DFT results

crystal & space group & case & theory & remark & result & expt. \\
\hline
La3PtSi3 & Imm2 & - & r2SCAN meta-GGA & - & mean Bader charge (La) 1.39 e; mean Bader charge (Pt) -1.72 e; mean Bader charge (Si) -0.82 e & - \\
Hf7PtBa8O24 & P-3m1 & (10-11) slab & r2SCAN meta-GGA & - & surface energy 1.21 J/m² & - \\
LuOBr & P4/nmm & - & r2SCAN+D3(BJ) & - & volume 19.5 Å³ per atom & volume 19.73 Å³/atom (293 K, diffraction) \\
ordered HgTe0.2Se0.8 & P3m1 & - & r2SCAN+rVV10 & - & states at the Fermi level 0.028 per eV per atom & - \\
AgCa2F6 & P4_2/mnm & - & r2SCAN meta-GGA & - & mean Bader charge (Ag) 1.30 e; mean Bader charge (Ca) 1.69 e; mean Bader charge (F) -0.78 e & - \\
GaN & - & diffusion of the B_Ga-V_Ga complex, wurtzite, triply negative & RPA+ on HSE06's orbitals & this method missed its lab check & migration barrier (in all three dimensions) 2.19 eV & - \\
ZrF4 & Cmme & (001) slab & r2SCAN+rVV10 & - & surface ionization energy 10.93 eV & - \\
L12 Pt3Mn & Pm-3m & Ta-on-Mn substitution, on 1 of 8 sublattice sites & DFT (PBEsol) & doubtful & density of states within about 0.4 eV of the Fermi level 0.722 states/eV per atom & - \\
TaAl3 & Pmmn & - & r2SCAN meta-GGA & - & states at the Fermi level 0.047 per eV per atom & - \\
PtPd5Y6 & Cmmm & - & r2SCAN meta-GGA & - & absorption of a small sphere in water (400 to 700 nm) 33 μm²/μm³; absorption of a small sphere in water (700 to 1350 nm) 8.2 μm²/μm³ & - \\
LiK2PSe4 & Fddd & - & r2SCAN + spin-orbit coupling & - & valence spin splitting 0.00 meV; valence spin splitting coefficient α 0.00 eV Å; conduction spin splitting 0.00 meV; conduction spin splitting coefficient α 0.00 eV Å & - \\
Rb2SCl4I2 & I4/mmm & - & r2SCAN+D4 & without LO-TO splitting & highest zone-center phonon 280 cm⁻¹ & - \\
ordered Sb2Se1.5S1.5 & Pmc2_1 & - & r2SCAN+rVV10 and r2SCAN & - & strongest Raman line 207 cm-1; strongest Raman line percent of area 20; strongest Raman line efficiency 27000 ×10⁻⁹ per cm per sr; total Raman efficiency 140000 ×10⁻⁹ per cm per sr; mean electronic permittivity 13.53 & - \\
D03 Fe3Ga & Fm-3m & (100) surface & r2SCAN meta-GGA & - & surface energy 2.07 J/m² & - \\
Ru6Ti5As & Immm & - & r2SCAN meta-GGA & - & formation energy -0.75 eV per atom & - \\
Cu3YSr2O6 & P4/mmm & - & r2SCAN meta-GGA & - & Neel temperature 226 K; mean field temperature 385 K; Curie Weiss temperature -333 K; magnon bandwidth 455 meV; fastest magnon speed 140 km/s; slowest magnon speed 10 km/s & - \\